Simulation summary

formula & space group & system & method & remark & result & measured \\
\hline
monoclinic Cs$_2$YP$_2$S$_7$ & C2 & - & r2SCAN+rVV10 & - & electron mass parallel to the b-axis 0.49 m0; electron effective mass at 5° from the normal to the ab plane 2.0 m0; effective mass m$_n$* for electrons 5° away from the a axis 6.4 m0 & - \\
hexagonal Y$_3$Ir$_2$In$_3$ & P-62m & - & r2SCAN, for the best-conducting or the mean polarisation & above a zero of ε1 at 2.89 eV that is too damped to count & lowest plasmon energy for the most conductive or the average polarisation 13.98 eV & - \\
tetragonal HfTiN$_2$S & I4mm & (001) biaxial strain, ε = -1% & HSE06 & - & calculated bandgap 1.8 eV & - \\
hexagonal Ba$_3$ZnSb$_2$O$_9$ & P6$_3$/mmc & - & r2SCAN+D4 & - & cell volume per atom 14 Å³/atom & volume = 14.29 Å³/atom (diffraction) \\